Simulation summary

Crystal; Space group; Case; Functional; Remark; Result; measured
MgRh2Ga2; P4/mbm; -; r2SCAN; -; "bare intraband plasma frequency ħω_p 4.95 eV; minimum unscreened plasma energy over polarizations 4.73 eV; Q_LSP (−ε′/ε″) at 633 nm 0.07; solar-weighted absorptance of an optically thick sample 46 %; visible light transmittance of a 10 nm film 30 %"; -
NbCoIr2; Amm2; -; r2SCAN; -; "elastic constant C44 158 GPa; elastic constant C55 124 GPa; elastic constant C66 136 GPa"; -
beta-lutetium pyrosilicate; -; -; LDA; -; computed band gap 4.63 eV; optical gap 7.15 eV (10 K, exciton peak in synchrotron VUV luminescence excitation)
Cs2AgRuCl6; Fm-3m; -; r2SCAN+rVV10; -; ρ_calc 4.38 g/cm³; -
FeRhI6; P-31m; -; r2SCAN+U+rVV10; -; "hole effective mass in the ab plane 1.2 m₀; c-axis hole effective mass 1.6 m₀"; -
Mg2HfTiRh4; P4/mmm; -; r2SCAN; -; "average net Bader charge per Mg atom 1.58 e; average net Bader charge per Hf atom 1.64 e; average net Bader charge per Ti atom 1.51 e; average net Bader charge per Rh atom -1.58 e"; -
Cs2TiTe2Se; P-1; -; r2SCAN+rVV10; -; "Cs 5p electron count per atom (filled states) 6.0; occupied Cs 5p band center relative to the valence band maximum -8.05 eV; Ti 3d electron count per atom (filled states) 2.7; occupied Ti 3d band center relative to the valence band maximum -1.67 eV; Te 5s electron count per atom (filled states) 1.8; occupied Te 5s band center relative to the valence band maximum -9.71 eV"; -
non-crystalline SrTiO3; -; electrons trapped by the film itself; HSE06; "this method failed its lab check; a learned potential made the glass"; "site-to-site standard deviation of the ε(0/-1) transition level relative to the valence band maximum 0.15 eV; site-to-site standard deviation of the ε(0/-2) transition level relative to the valence band maximum 0.14 eV"; -
BaAlSi4O3N5; Cmc21; -; r2SCAN with spin–orbit coupling; -; "magnitude of the valence-band spin splitting 1 meV; spin splitting ΔCB 0.00 meV"; -
ScTaS4; P2/m; +1.6% biaxial strain in the (100) plane; r2SCAN+D3(BJ); -; "energy relative to the unstrained structure 5.560 meV per atom; average of the two in-plane principal stresses (tension taken as positive) 2.578 GPa"; -
In2Ga4P5As; P3m1; Pb at the Ga position (Pb_{Ga}) (site 2 of 4), 6.25% Pb doping; r2SCAN; doubtful: the moment doesn't fit the electron count, so bands are partly filled on this k-mesh; "net spin magnetic moment per cell 0.602 μ_B; largest atomic spin magnetic moment 0.072 μ_B"; -
EuMgCd; P-62m; -; r2SCAN; -; heat of formation -0.27 eV/atom; -
YAu2Mg2; I4/mmm; in the YAu2Al2 lattice; MS-B86bl; -; N(E) within ~0.2 eV of EF 0.520 states/eV per atom; -
BaSr2Fe2O6; I4/mmm; -; r2SCAN+U; -; B0 116 GPa; -
BiPO4 (bismuth phosphate); I41/amd; -; r2SCAN; -; "nearest-neighbour P–O distance 1.55 Å; nearest-neighbour Bi–O distance 2.42 Å"; -
C15 ZrZn2; Fd-3m; -; MS2; -; site-resolved spin magnetic moment of Zr 0.60 μ_B; -
VFeCoGa; F-43m; (001) plane strained biaxially by +0.8%; PBEsol; -; "N(E) within ~0.2 eV of EF 0.807 states/eV per atom; mean Fermi velocity ⟨vF⟩ 1.491 10⁵ m/s; spin polarization near EF 79.81 %; largest atomic spin magnetic moment 0.559 μ_B; energy relative to the unstrained structure 0.581 meV per atom; average of the two in-plane principal stresses (tension taken as positive) 1.137 GPa"; -
MgScNO; Pbcm; -; HSE06; -; computed band gap 2.73 eV; -
Ca2MgAu2; P4/mbm; -; r2SCAN; -; "lightness (L*) 90; a* value -3; CIE b* 7; CIELAB chroma 8"; -
ThCd2; P6/mmm; -; r2SCAN; -; "shear modulus G 38.3 GPa; Young's modulus E 97.6 GPa; Poisson's ratio ν 0.27; ρ_calc 9.95 g/cm³; bulk modulus under hydrostatic loading 70.6 GPa; elastic anisotropy (universal index) 0.20"; -
Ni3RhTe8; C2/m; -; r2SCAN+rVV10; -; D(EF) with spin-orbit interaction 0.45 per eV per atom; -
CaAg5In2; Immm; -; r2SCAN; -; "EFG Vzz (Ca) 1.06 ×10²¹ V/m²; Ca-site field-gradient asymmetry parameter 0.95; unsigned quadrupole coupling constant (QCC) of Ca 1.04 MHz; highest pure quadrupole resonance frequency of calcium 0.201 MHz; EFG Vzz (In) 10.0 ×10²¹ V/m²; In-site field-gradient asymmetry parameter 0.98"; -
SrCaHfTiO6; F-43m; -; r2SCAN; -; electron effective mass 0.76 m₀; -
K2Cu2SSe; Amm2; -; r2SCAN; -; "softest optical mode frequency at q = 0 (negative if unstable) 34.75 cm^-1; average electronic part of the relative permittivity 4.269; orientationally averaged refractive index in the long-wavelength limit 2.066"; -
C31H26N2O4S2; P1; -; HSE06; -; computed band gap 1.70 eV; -
C9H7FO; P-1; -; r2SCAN+rVV10; -; "average net Bader charge per C atom 0.15 e; average net Bader charge per H atom 0.08 e; average net Bader charge per O atom -1.22 e; average net Bader charge per F atom -0.69 e"; -
B2 nitinol; Pm-3m; -; r2SCAN; -; "interband ε2 at 0.5 eV 70; interband ε2 at 0.75 eV 25; interband ε2 at 1 eV 22; interband ε2 at 1.25 eV 15; interband ε2 at 1.5 eV 7.9; interband ε2 at 2 eV 5.1"; -
Rb2U2HfTe6; C2/m; -; r2SCAN+rVV10; -; "EFG Vzz (Rb) -3.12 ×10²¹ V/m²; Rb-site field-gradient asymmetry parameter 0.29; unsigned quadrupole coupling constant (QCC) of Rb 10.1 MHz; highest pure quadrupole resonance frequency of rubidium 5.10 MHz; EFG Vzz (Hf) -4.90 ×10²¹ V/m²; Hf-site field-gradient asymmetry parameter 0.32"; -
Ru2Ge3; Pbcn; (100) surface, ending in half a plane of Ge over Ge and Ru, from the bulk band edges; HSE06; -; surface electron affinity χ 3.65 eV; -
SrCuSb; P-6m2; -; r2SCAN+rVV10; -; "lightness (L*) 76; a* value -10; CIE b* 8; CIELAB chroma 12"; -
GeO2 (germanium dioxide); C2221; -; r2SCAN; -; nearest-neighbour Ge–O distance 1.72 Å; -
ScFe3Rh4; P4/mmm; -; r2SCAN; -; "Sc atomic magnetic moment μ(Sc) -0.10 μ_B; Rh atomic magnetic moment μ(Rh) 0.88 μ_B"; -